First-principles data

LiBr(100) [Fm-3m] deposited on La$_2$Si$_2$O$_7$(011) [P2$_1$/c] by r²SCAN+rVV10 -> ideal work of separation (W$_{sep}$) 0.824 J m-2, shortest interatomic distance across the interface 1.86 Å, interfacial dipole shift 2.16 eV
rhombohedral VTe$_2$ (space group R3m) by r²SCAN+rVV10 -> V 3d contribution to N(E$_F$) in states per eV per V atom 0.18, Te 5s contribution to N(E$_F$) in states per eV per Te atom 0.001, Te 5p contribution to N(E$_F$) in states per eV per Te atom 0.063
cubic Pr$_3$Au$_3$Bi$_4$ (space group I-43d) by r²SCAN+rVV10 (remark: 4f levels left out) -> linear pressure coefficient of E$_g$ 24.2 meV/GPa, computed V(dE_g/dV) -1.87 eV, computed V(∂E$_g$^dir/∂V) -1.44 eV, bulk modulus (K) 77.3 GPa
AgInTe2 (space group I-42d), at 2 GPa by HISS -> computed band gap E$_g$ 1.49 eV [lab value: AgInTe2 (I-42d) at ambient pressure: band gap 0.96 eV]
CoGa$_3$(001) [P4$_2$/mnm]/CdS(110) [F-43m] interface by r²SCAN+rVV10 with HSE06 band edges (remark: this method failed a lab check: a barrier's change between two metals on one substrate) -> Schottky barrier height for electrons -0.0545 eV, Schottky barrier height for holes 2.16 eV
RbCoSbF6 (space group P3) by r²SCAN+U -> Co quadrupolar coupling magnitude 93.2 MHz, highest-frequency Co NQR line 20.0 MHz, zz component of the Sb electric-field-gradient tensor in its principal axis system -19.8 ×10²¹ V/m², EFG asymmetry parameter η at the Sb site 0.00, Sb quadrupolar coupling magnitude 260 MHz, highest-frequency Sb NQR line 77.9 MHz
rhombohedral SrTiO$_3$ (space group R-3c), missing O atom (v$_{\mathrm{O}}$) by hybrid DFT (HSE06) (remark: further charges may be stable; By its imaginary polar vibration the perfect crystal would distort at 0 K, and these numbers are for the undistorted form) -> trap level E$_t$ − E$_v$ (2+/+) 3.40 eV, trap depth E$_c$ − E$_t$ (2+/+) 0.00 eV, trap level E$_t$ − E$_v$ (+/0) 3.40 eV, trap depth E$_c$ − E$_t$ (+/0) 0.00 eV
Bi2Sb2Se3Te3 (space group C2/m), neutral Sb vacancy, 30-atom cell by rVV10 (remark: doubtful: the moment doesn't fit the electron count, so bands are partly filled on this k-mesh) -> computed widest band gap in the vicinity of the Fermi level 0.275 eV, computed gap between the highest occupied and lowest unoccupied levels 0.000 eV
monoclinic Mg$_5$CdO$_6$ (space group C2/m), Co-for-Mg substitution (Co$_{\mathrm{Mg}}$), site 2a at 0 0 0, in the growth that favours it most by r²SCAN with HSE06 band edges -> formation energy at the VBM for charge state +2 -2.23 eV, formation energy at the VBM for charge state +1 -1.58 eV, formation energy at the VBM for charge state -1 4.49 eV
monoclinic TbS$_2$ (space group P2$_1$/c) by DFT (r2SCAN) -> rms vibrational amplitude of terbium along a single axis at T = 298 K 0.081 Å, rms vibrational amplitude of sulfur along a single axis at T = 298 K 0.085 Å
tetragonal YHfAu$_4$ (space group P4/mmm), (110) slab, YHfAu$_4$ termination above YHfAu$_4$ by DFT (r2SCAN) -> outward relaxation of surface Y atoms relative to the slab center 0.24 Å, outward relaxation of surface Hf atoms relative to the slab center -0.20 Å
K3Cu2F7 (space group I4/mmm) by r²SCAN+U -> Cu–F nearest-neighbor distance 1.89 Å, K–F nearest-neighbor distance 2.62 Å
monoclinic YSiF$_7$ (space group P2$_1$) by DFT (r2SCAN) -> mean on-site interatomic force constant (IFC) for Y 259 N/m, mean on-site interatomic force constant (IFC) for Si 621 N/m, mean on-site interatomic force constant (IFC) for F 178 N/m
BaCu$_2$O$_2$(001) [I4$_1$/amd]/CaCd$_2$Sb$_2$(0001) [P-3m1] interface by r²SCAN+rVV10 with HSE06 band edges -> valence band lineup (BaCu$_2$O$_2$ measured from CaCd$_2$Sb$_2$) -1.21 eV, conduction band lineup (BaCu$_2$O$_2$ measured from CaCd$_2$Sb$_2$) 0.795 eV
monoclinic Ni$_3$Mo$_2$O$_8$(TeO$_3$) (space group C2/m) by r²SCAN+U -> stiffness coefficient c$_{44}$ 46.0 GPa, stiffness coefficient c$_{55}$ 47.5 GPa, stiffness coefficient c$_{66}$ 71.5 GPa, stiffness coefficient c$_{15}$ 15.4 GPa, stiffness coefficient c$_{25}$ 8.7 GPa, stiffness coefficient c$_{35}$ 13.6 GPa
tetragonal ordered In$_{0.5}$Al$_{0.5}$Sb (space group I-42d), (001) slab, a half-occupied layer of Sb termination above InAl, from the bulk band edges by r²SCAN+rVV10 -> surface electron affinity (EA) 3.81 eV